crystal & space group & case & method & remark & result & lab value \\
\hline
Si-Zr-Zn-Te-O glass (cation ratio Si:Zr:Zn:Te = 22:18:6:54) & - & - & r2SCAN+rVV10 & a learned potential made the glass & specific heat capacity in the harmonic approximation at 100 K 0.195 J g⁻¹ K⁻¹; specific heat capacity in the harmonic approximation at 150 K 0.277 J g⁻¹ K⁻¹; specific heat capacity in the harmonic approximation at 200 K 0.341 J g⁻¹ K⁻¹; specific heat capacity in the harmonic approximation at 250 K 0.389 J g⁻¹ K⁻¹; specific heat capacity in the harmonic approximation at 300 K 0.426 J g⁻¹ K⁻¹; specific heat capacity in the harmonic approximation at 400 K 0.477 J g⁻¹ K⁻¹ & - \\
Ca3Co4As4 & I-43m & - & r2SCAN & - & volume scaling exponent of the magnetic moment 2.21; bulk modulus (K) 94.5 GPa & - \\
ScIrAu$_2$ & No. 123 & Ti incorporated on the Sc sublattice (TiSc), substitution level 1/8 & SG4 & doubtful: it includes the strain energy of another functional's geometry & ΔE$_{sub}$ 1.11 eV & - \\
CsOsHBr$_6$ & No. 2 & - & r2SCAN+rVV10 & - & spacing between the uppermost valence band and the next one of like spin 0.31 eV & - \\
CaBi$_2$RhO$_6$ & No. 14 & (010) facet, terminated by half a plane of O over O, BiO, CaRh, BiO, O, 2 O and O & r2SCAN & - & site-projected magnetic moment of the outermost Rh atoms 0.00 Bohr magnetons & - \\
K$_2$NpPuBr$_8$ & No. 2 & - & r2SCAN+U & - & ΔE$_{hull}$ 61 meV/atom; theoretical density 4.22 g/cc & - \\
cubic Li$_2$Te (111) deposited on hexagonal WSe$_2$ (0001), fit 2 & - & - & r2SCAN+rVV10 with HSE06 band edges & - & valence band lineup (film measured from the substrate) 0.597 eV; conduction band lineup (film measured from the substrate) 2.10 eV & - \\
HPC-bismuth(III) oxide & - & - & r2SCAN & signs depend on the cell's orientation & SHG coefficient d$_{33}$ -30.8 pm/V; SHG coefficient d$_{31}$ -1.82 pm/V & - \\
Ba$_3$In$_4$Ge$_4$ & No. 71 & - & r2SCAN & elastically unstable & theoretical density 6.09 g/cc & - \\
KSrBe$_2$(BO$_3$)$_2$F & No. 176 & at T = 300 K & r2SCAN & - & v$_{median}$ of heat carriers along the axis of largest κ 2.3 km s⁻¹; median lifetime of heat-carrying phonons along the direction of highest thermal conductivity 0.93 ps & - \\
RbCaSbCl6 & P312 & - & r2SCAN+rVV10 & - & ΔE$_{hull}$ 42 meV/atom; cohesion energy 3.44 eV per atom; theoretical density 2.60 g/cc; formation energy per atom including spin-orbit coupling -1.915 eV per atom & - \\
BaZnGa & Cmce & - & r2SCAN & - & hyperbolic spectral bandwidth Δ(ħω) 0.00 eV; mean imaginary part of the interband dielectric function from 800 to 2500 nm 28 & - \\
WB/GaSb (001) & - & - & r2SCAN & - & γ$_{int}$ 1.79 J/m2 & - \\
sillenite Bi$_{12}$GeO$_{20}$ & - & (310) facet, terminated by Bi (out of Bi$_2$O$_3$) over half a plane of O, 3 O, half a plane of O, O, BiO$_3$ (out of Bi$_2$O$_3$) and BiO & r2SCAN & - & theoretical band gap at the surface 2.94 eV & - \\
RbLiTeCl6 & P312 & - & r2SCAN+rVV10 & - & hole effective mass m$_h$* in the (001) plane 25 mₑ; hole effective mass along the c axis 31 mₑ & - \\
Ca2CoWO6 & P21/c & - & r2SCAN+U & - & volume 11.7 A^3/atom & volume 11.67 Å³/atom (diffraction) \\